crystal  symmetry  system  functional  remark  maximum zone-center phonon frequency (no LO-TO splitting) [cm⁻¹]  lab value
NiSiSr  P4/nmm  +0.5% biaxial strain in the (001) plane  HSE06 hybrid DFT  without LO-TO splitting  350  -
GaCl  C2/m  +1.2% shear strain between [100] and [010]  r2SCAN+D3(BJ)  without LO-TO splitting  321  -
Ge₂S₂SnTe  P3m1  -  PET-MAD-S 1.6 (machine-learned potential)  without LO-TO splitting  263  -
CuIrSiS4  Imma  -  r2SCAN meta-GGA  without LO-TO splitting  464  -
Cu₂Nb₃  I4/mmm  -  GGA-PBEsol  without LO-TO splitting  254  -
GaPdRuZn  Pmmm  -  GGA-PBEsol  without LO-TO splitting  259  -
InNF  C2/m  -  r2SCAN+rVV10  has imaginary modes; without LO-TO splitting  2388  -
Nb₄Zr  C2/m  on the lattice of TiNb4  PET-OMat-S (machine-learned potential)  without LO-TO splitting  190  -
Pb3(AsO4)2  P21/c  -  r2SCAN meta-GGA  without LO-TO splitting  842  -
Sr2LaNbO6  R-3  -  MACE-MPA-0+D3(BJ) (machine-learned potential)  without LO-TO splitting  733  -
CrMoTa₄Ti₄  P1̄  -3.6% biaxial strain in the (001) plane, other dimensions held  PET-MAD-S 1.6 (machine-learned potential)  without LO-TO splitting  277  -
BaAg2IrF8  P2/m  -  r2SCAN meta-GGA  has imaginary modes; without LO-TO splitting  565  -
melilite CoGe₂O₇Sr₂  -  -  r2SCAN+U  without LO-TO splitting  852  -
TiMo4Al3  I4/mmm  -  HSE06 hybrid DFT  without LO-TO splitting  382  -
NaRhTe₂  P3̄m1  -  PET-OMat-S (machine-learned potential)  without LO-TO splitting  196  -
GeMoSi  P3₂12  +1.5% biaxial strain in the (0001) plane  r2SCAN meta-GGA  without LO-TO splitting  358  -
bismuth indate  R3c  -  r2SCAN meta-GGA  without LO-TO splitting  619  -
cobalt(II,III) oxide  Fd3̄m  -  PBEsol+U  without LO-TO splitting  697  highest zone-centre phonon 691 cm⁻¹ (normal cubic spinel, Raman)
Cr₂V  Fd3̄m  on the lattice of NbCr2  GGA-PBEsol  without LO-TO splitting  389  -
ordered Ga₀.₈₇₅Al₀.₁₂₅S  P3m1  -1% uniaxial strain along [11-20]  PET-MAD-S 1.6+D3(BJ) (machine-learned potential)  without LO-TO splitting  449  -
HfNTi  P3m1  -  GGA-PBEsol  without LO-TO splitting  547  -
B₂S₆Sr₃  C2/c  -  r2SCAN meta-GGA  without LO-TO splitting  877  -
ZrSiO4  I41/amd  +3% biaxial strain in the (110) plane  GGA-PBEsol  without LO-TO splitting  950  unstrained ZrSiO4 (zircon, tetragonal, I41/amd): highest zone-centre phonon 1008 cm⁻¹ (Raman spectroscopy)
MnNi₃Zn₂  P3̄m1  -  GGA-PBEsol  without LO-TO splitting  267  -